Simulation summary

At the PBEsol+DMFT level, MgTiAu4 (space group Cmmm) shows an electronic heat capacity coefficient γ of 6.630 mJ/(mol K²). According to r²SCAN, harmonic, MoAlSi (space group P3212) has a ratio of the lowest phonon gap's upper edge to its lower (1 if there is no gap) by r2SCAN of 1, a zero-point energy by r2SCAN of 51.0 meV per atom and a vibrational entropy at 298 K by r2SCAN of 63.9 J/(mol K). According to r2SCAN, V6Mn5Ru (space group Immm) has an energy above hull of 2 meV/atom, a cohesive energy of 4.45 eV/atom, a states at Fermi level of 0.50 per eV per atom, an unenhanced Sommerfeld coefficient of 14.0 mJ/(mol K²) and a density of 7.04 g/cm³. According to PBEsol+DMFT, HT-TiPtGe (0 0 1) (t_film = 3.7 Å) has an electronic heat capacity coefficient γ of 10.677 mJ/(mol K²). According to r2SCAN, URuGa₅ (space group P4/mmm, no. 123) has an energy above hull of 0.0 meV/atom, a cohesive energy of 4.14 eV/atom, a states at Fermi level of 0.54 per eV per atom, an unenhanced Sommerfeld coefficient of 8.89 mJ/(mol K²), a density of 9.03 g/cm³ and a formation energy with spin-orbit coupling of -0.442 eV/atom. At the r2SCAN level, TaVC₂ (space group R3̄m, no. 166) shows an isochoric heat capacity (50 K) of 10.4 J/(mol K), an isochoric heat capacity (100 K) of 29.6 J/(mol K), an isochoric heat capacity (200 K) of 55.2 J/(mol K), an isochoric heat capacity (298 K) of 72.0 J/(mol K), an isochoric heat capacity (600 K) of 90.8 J/(mol K) and an isochoric heat capacity (1000 K) of 96.4 J/(mol K). At the r2SCAN level, B2 RhIn shows an isochoric heat capacity (50 K) of 17.4 J/(mol K), an isochoric heat capacity (100 K) of 36.2 J/(mol K), an isochoric heat capacity (200 K) of 45.8 J/(mol K), an isochoric heat capacity (298 K) of 48.0 J/(mol K), an isochoric heat capacity (600 K) of 49.4 J/(mol K) and an isochoric heat capacity (1000 K) of 49.8 J/(mol K). According to PBEsol+DMFT, Mo₄Al (space group I4/m, no. 87) has an electronic heat capacity coefficient γ of 7.735 mJ/(mol K²). According to r2SCAN, TiCo2Rh (space group P4/mmm) has an energy above hull of 48 meV/atom, a cohesive energy of 5.27 eV/atom, a states at Fermi level of 0.55 per eV per atom, an unenhanced Sommerfeld coefficient of 5.16 mJ/(mol K²) and a density of 8.77 g/cm³. At the PET-MAD, harmonic, on a structure that the potential relaxed and DFT didn't level, ScGaTe₂Se (space group Pnma, no. 62) shows a ratio of the lowest phonon gap's upper edge to its lower (1 if there is no gap) by a learned potential of 1.05, a zero-point energy by a learned potential of 25.4 meV per atom and a vibrational entropy at 298 K by a learned potential of 197.0 J/(mol K). According to r2SCAN, Zr₃Mn (space group P4/mmm, no. 123) has an energy above hull of 77 meV/atom, a cohesive energy of 5.06 eV/atom, a states at Fermi level of 0.99 per eV per atom, an unenhanced Sommerfeld coefficient of 9.36 mJ/(mol K²) and a density of 6.42 g/cm³. In the lab, InTaO4 (P2/c) shows a volume of 11.98 Å³/atom (diffraction). According to PET-OMAD, anharmonic (SCPH), at 300 K, on a structure that the potential relaxed and DFT didn't, wolframite-type InTaO₄ (temperature: 300) has a volume at 300 K by SCPH in a learned potential of 12.17 Å³ per atom and a vibrational entropy at 300 K by SCPH in a learned potential of 118.8 J/(mol K).